composition	unit cell volume (experimental)
Rh2MnGe (L2_1 Heusler, Fm-3m, 16 atoms per cell, X-ray powder diffraction)	220.3 Å³, or 13.77 Å³ per atom
As2SO6 (P21212, 18 atoms per cell, diffraction)	257.6 Å³, or 14.31 Å³ per atom
Sr (γ, cI2, Im-3m, 2 atoms per cell, above 605 °C)	115.5 Å³, or 57.75 Å³ per atom
CuDy3GeSe7 (hexagonal, P63, Z = 2, single crystal)	548.8 Å³, or 22.87 Å³ per atom
CaMoO4 (powellite, I41/a, Z = 4, synthetic, annealed at 1000 C)	312.1 Å³, or 13.00 Å³ per atom
Sb2O3 (senarmontite, cubic, Fd-3m, 80 atoms per cell, 299 K)	1387 Å³, or 17.34 Å³ per atom
PH6AuC2S2O2 (P-1, Z = 4, 193 K, diffraction)	753.7 Å³, or 13.46 Å³ per atom
BaBiIO2 (Cmcm, Z = 4, diffraction)	493.8 Å³, or 24.69 Å³ per atom
V2N (β, hexagonal, P-31m, 9 atoms per cell, beta phase, range VN0.37 to VN0.493)	95 Å³, or 10.56 Å³ per atom
CaF2 (Fm-3m, Z = 4, 298 K)	163.1 Å³, or 13.59 Å³ per atom
GdOBr (P4/nmm, 6 atoms per cell)	123.1 Å³, or 20.52 Å³ per atom
C7H10O3 (P-1, 40 atoms per cell, 294 K, diffraction)	376.2 Å³, or 9.40 Å³ per atom